Calculated properties

r2SCAN meta-GGA gives monoclinic dicopper oxide (P2₁/m) a L* of 62, an a* coordinate in CIELAB color space of 2, a b* of -4 and a CIE 1976 a,b chroma of 5.

r2SCAN meta-GGA gives Gd2Be2GeO7 (P-421m) a ΔE to next VB (same spin) of 0.00 eV.

RPA+ on r2SCAN's orbitals gives Brᵢ diffusion in gallium(III) antimonide (-1 charge state) (remark: In r2SCAN, at the highest saddle, a mostly filled level lies 0.26 eV above the host's conduction edge, so with that method's gap the defect may not hold this charge there; not checked against measurements) a migration energy for three-dimensional diffusion of 0.85 eV.

r2SCAN+U gives the (311) surface of RbAgNiF6 (F-43m) (remark: may be polar) a surface energy of 0.6 J/m².

r2SCAN meta-GGA gives Cu2ZnSiSe2S2 (C2) a Vzz at the S nucleus of 9.90 ×10²¹ V/m², an EFG asymmetry (S) of 0.55, a S quadrupolar coupling magnitude of 16.6 MHz and a highest NQR transition frequency for S of 8.71 MHz.

r2SCAN+U predicts that orthorhombic MgFeGeO₄ (Imma) (temp. 300 K) has a lattice heat conductivity of 20 W/(m K), a lattice thermal conductivity κ_pure of isotopically pure material of 21 W/(m K), a κ_lat (grain size 100 nm) of 11 W/(m K), a thermal diffusivity α (lattice only) of 6.9 mm²/s, a volumetric heat capacity at constant volume of 2.96 MJ/(m³ K) and a heat-capacity-weighted anharmonic linewidth-to-frequency ratio in percent of 1.3.

strained cells' levels (r2SCAN, without spin-orbit coupling) gives orthorhombic Mg₂GeSe₄ (Pnma) a hole deformation potential of 1.9 eV.

r2SCAN+rVV10 shifted to the HSE06 gap predicts that rhombohedral SnSbAsSe (R3m) has a calculated absorption edge offset above Eg of 0.68 eV, an optical absorption edge at 10 μm⁻¹ (direct transitions only) of 2.57 eV, a coefficient of direct absorption for 589 nm light of 1.9 per μm and an ideal solar cell efficiency for a 0.5 μm thick absorber with direct absorption only of 13.2 %.

r2SCAN+rVV10 predicts that tetragonal ordered RbLiTe₀.₅Se₀.₅ (P4mm) has a density of states effective mass for electrons of 0.28 m_e, an effective density of states at the conduction band edge at 300 K of 3.8e+18 cm⁻³, a CB1–CB2 separation of 0.56 eV, a hole effective mass of 1.2 m_e, an effective hole mass for density of states calculations of 2.8 m_e and an effective density of states at the valence band edge at 300 K of 1.2e+20 cm⁻³.

r2SCAN meta-GGA predicts that orthorhombic lutetium iridium germanide (Lu₃Ir₂Ge₃) (Cmcm) has an average atomic basin volume of lutetium from Bader analysis of 14.7 Å3, an average atomic basin volume of iridium from Bader analysis of 24.4 Å3 and an average atomic basin volume of germanium from Bader analysis of 19.8 Å3.

r2SCAN+rVV10 gives hexagonal Rb₃OI (P6₃/mmc) a C11 of 28.6 GPa, a C12 of 9.7 GPa, a C13 of 11.5 GPa, a C33 of 32.8 GPa and a C44 of 9.9 GPa.

r2SCAN meta-GGA gives orthorhombic Ta₄Mn₃Fe intermetallic (Pmmm) a NN Ta–Mn separation of 2.63 Å and a NN Ta–Fe separation of 2.64 Å.

r2SCAN+U shifted to the HSE06 gap predicts that Li2TlMnCl8 (P-1) has a refractive index at 589 nm in a direction 49° from the a axis of 1.85, a principal index of refraction at λ = 589 nm with vibration direction 36° from c of 2.13 and a refractive index at 589 nm for light polarized at 46° to b of 2.58.

optB88-vdW predicts that a silver-on-platinum substitution (Ag_Pt) (next to 12 Pt) in cubic MgPt₇ intermetallic (Fm3̄m) (site fraction 1/28) has an electronic DOS in a window of about ±0.4 eV centered on the Fermi energy of 1.005 states/eV per atom.

PBEsol+DMFT predicts that tetragonal V₂MnFeRu₄ intermetallic (I4/mmm) has a largest long-lived d-shell local moment in the paramagnetic state of 3.298 Bohr magnetons and a largest instantaneous d-shell magnetic moment of 3.534 Bohr magnetons.

r2SCAN meta-GGA predicts that monoclinic Hf₂Ni₂Zn₃ intermetallic (C2/m) has a bulk modulus of 144 GPa.

HSE06 + spin-orbit coupling predicts that electron transport in CuAu-ordered In₀.₅Ga₀.₅P has a thermoelectric power at 900 K and a carrier density of 1e+18 cm⁻³ of -468 uV/K, a thermoelectric power at 900 K and a carrier density of 1e+19 cm⁻³ of -290 uV/K and a thermoelectric power at 900 K and a carrier density of 1e+20 cm⁻³ of -173 uV/K.

r2SCAN meta-GGA gives kesterite-type copper zinc silicon selenide a number of 3d electrons per copper atom in filled states of 9.8, a barycentre of the filled part of the Cu 3d band referenced to the valence band edge Ev of -1.76 eV, a number of 3d electrons per zinc atom in filled states of 10, a barycentre of the filled part of the Zn 3d band referenced to the valence band edge Ev of -7.38 eV, a number of 3p electrons per silicon atom in filled states of 2.2 and a number of 4p electrons per selenium atom in filled states of 4.8.

r2SCAN meta-GGA gives orthorhombic NbVNi intermetallic (Imma) an average atomic basin volume of niobium from Bader analysis of 15.7 Å3, an average atomic basin volume of vanadium from Bader analysis of 11.7 Å3 and an average atomic basin volume of nickel from Bader analysis of 14.3 Å3.

r2SCAN meta-GGA predicts that tetragonal manganese oxide (Mn₃O) (P4/nmm) has a mass density of 6.08 g/cm3, an energy relative to the most stable decomposition products of 64 meV per atom, an E_coh of 4.02 eV/atom and a Fermi-level density of states of 0.39 per eV per atom.

r2SCAN+rVV10 predicts that cubic ordered InAs₀.₇₅P₀.₂₅ (P4̄3m) has a formation energy of -0.4 eV/atom.

DFT (PBEsol) predicts that triclinic ordered Ta₀.₇₅Nb₀.₂₅NO (P1) has a calculated band-gap energy of 1.8 eV.

derived from AMSET without the carriers' screening of phonons (r2SCAN's bands fitted to HSE06's, with spin-orbit coupling), and from the phonons' Boltzmann equation (r2SCAN+rVV10) predicts that monoclinic ordered Sn₀.₅Ge₀.₅Te (P2₁/m) has a zT_max (n-type, 300 K, calculated κ_lat) of 0.29.

r2SCAN meta-GGA gives rhombohedral ordered Hf₀.₃₇₅Zr₀.₅Ti₀.₁₂₅N (R3̄m) a ρλ product along the least favorable axis of 8.62 ×10⁻¹⁶ Ω m².

r2SCAN meta-GGA gives orthorhombic nickel chromium sulfide (Ni₂CrS₄) (Imma) a relative change in magnetic moment per unit volumetric strain, (dM/M)/(dV/V) of 2.13 and a bulk modulus B of 85.9 GPa.

HSE06 hybrid DFT predicts that Nowotny–Juza lithium zinc arsenide has a calculated band-gap energy of 1.6 eV. As measured, it has a band gap of 1.51 eV (300 K, optical absorption edge).

r2SCAN meta-GGA predicts that hexagonal titanium copper gallium nitride (Ti₄CuGaN₂) (P6̄m2) has a plasma frequency ωp of 3.22 eV, an rms electron group velocity at EF of 2.93 ×10⁵ m/s, a figure of merit ρ0λ of 15.3 ×10⁻¹⁶ Ω m², a ħω_p,min of 2.52 eV, a largest principal plasma frequency of 3.51 eV and a ρ × λ (best axis) of 13.6 ×10⁻¹⁶ Ω m².

r2SCAN+rVV10 predicts that monoclinic Ru(HF₂)F₃ (C2/c) has a largest sphere-integrated spin magnetic moment of 1.08 Bohr magnetons and a relative energy of the lowest-lying non-altermagnetic spin structure (lowest altermagnet taken as zero) of -0.4 meV per magnetic atom.

r2SCAN+rVV10 predicts that Im3̄m Li(100) deposited on Pnma PdGe(101) has a work of separation (WoS) of 2.13 J/m², a d_min (film–substrate) of 2.46 Å and a CPD of -1.79 eV.

HSE06 hybrid DFT predicts that rhombohedral lithium gold iodide (Li₄AuI₅) (R3m) has a calculated band-gap energy of 2.2 eV.

G0W0 with spin-orbit coupling predicts that orthorhombic potassium pentachloronitrosylruthenate (Pnma) has a calculated band-gap energy of 4.3 eV.

r2SCAN meta-GGA gives In4Ge (C2/m) a R(450 nm) of 85 %, a R(550 nm) of 83 %, a R(633 nm) of 83 % and a R(650 nm) of 82 %.